DFT results

We ran HSE12s on VNi2Al in Fm-3m, #225 and found that its computed band gap is 0.00 eV. When it is measured, the band gap is 0 eV (Heusler, a metal, no gap).

When Li2AgZnF8 in Cmmm, #65 is calculated with r2SCAN meta-GGA, the electrons per atom (filled shells, Ag 4d) is 8.7, the band centre from the Fermi level (filled shells, Ag 4d) is -4.82 eV, the electrons per atom (filled shells, Zn 3d) is 9.9, the band centre from the Fermi level (filled shells, Zn 3d) is -3.68 eV, the electrons per atom (filled shells, F 2p) is 5.6 and the band centre from the Fermi level (filled shells, F 2p) is -2.72 eV.

We ran r2SCAN with spin–orbit coupling on electrons in CaAg2SiTe4 in I-42m and found that its highest power factor over relaxation time (300 K) is 5.9 ×10¹⁰ W/(m K² s), its highest power factor over relaxation time (600 K) is 15 ×10¹⁰ W/(m K² s) and its highest power factor over relaxation time (900 K) is 20 ×10¹⁰ W/(m K² s).

We ran r2SCAN+U on gillespite II (BaFeSi4O10) and found that its computed band gap is 3.51 eV.

When sylvanite AgAuTe4 is calculated with RPBE, the lattice constant a is 9.192 Å, the lattice constant b is 4.858 Å, the lattice constant c is 10.348 Å and the cell angle β is 123.61 degrees. Measurements on it find b = 4.478 Å (X-ray structure refinement, on the paper's own axes).

When an In antisite on the Te site in ScInTe3 in Cmc21, #36 (site 4a: 0 0.06 0.75) is calculated with HSE06 hybrid DFT (remark: further charges may be stable), the transition level above valence band (+3/+1) is 0.14 eV, the transition level below conduction band (+3/+1) is 1.02 eV, the transition level above valence band (+1/-1) is 0.82 eV and the transition level below conduction band (+1/-1) is 0.34 eV.

When KAg2F4 in C2/c is calculated with r2SCAN meta-GGA, the largest spin moment within a sphere is 0.49 μB and the best other order less best altermagnet is -11 meV per magnetic atom.

We ran r2SCAN meta-GGA on Ca2Rh5GaB2 in P4/mbm, #127 and found that its computed band gap is 0.00 eV.

When CdSnSbAs in Cc, #9 is calculated with r2SCAN+rVV10, the states at the Fermi level per eV per atom of its element (As 4p) is 0.003.

When Sr2Ni2Ir in Immm, #71 is calculated with r2SCAN meta-GGA, the formation energy is -0.13 eV/atom.

We ran HSE06 with spin–orbit coupling on 1T-SnSe2 and found that its undoped Seebeck coefficient (a, 600 K) is -562 μV/K, its undoped Seebeck coefficient (a, 900 K) is -430 μV/K, its undoped Seebeck coefficient (c, 600 K) is -158 μV/K and its undoped Seebeck coefficient (c, 900 K) is -118 μV/K.

When Li2Ti7Nb6O30 in P3, #143 (uniaxial [1-100] strain of -1.5%) is calculated with DFT (PBEsol), the volume is 11.7 Å³/atom.